Simulation summary

At the DFT-PBEsol level, Sc2InAlN4 (space group Cmmm) (remark: doubtful) shows a mean electron effective mass of 0.27 electron masses.
According to DFT-PBEsol, MgZn2S2Te (space group P3m1) (cell parameters taken from CdZn2S2Te) has a mean electron effective mass of 0.14 electron masses.
According to LAK, rocksalt SrS (under uniaxial strain of -0.5% in the [001] direction) (remark: doubtful) has a mean electron effective mass of 0.44 electron masses.
At the PBE+D3(BJ) level, a 2D sheet of Sb2S3 (space group R-3m) (3 monolayers) shows a mean electron effective mass of 0.15 electron masses.
At the WC level, NaN3 (space group R-3m) (R-3m before relaxation) shows a mean electron effective mass of 1.48 electron masses.
At the DFT-PBE level, CuCl (space group F-43m) (cell parameters taken from CuBr) (remark: doubtful: the gap is so narrow that the bands may be inverted) shows a mean electron effective mass of 0.18 electron masses. When unstrained CuCl (F-43m) is measured, the electron mass is 0.5 m_e (quoted handbook value).
According to optB88-vdW, Rb4IBr3 (space group Pm-3m) has a mean electron effective mass of 0.36 electron masses.
According to r2SCAN+rVV10, Ag2Cd5In4Se12 (space group I222) has a mean electron effective mass of 0.11 electron masses.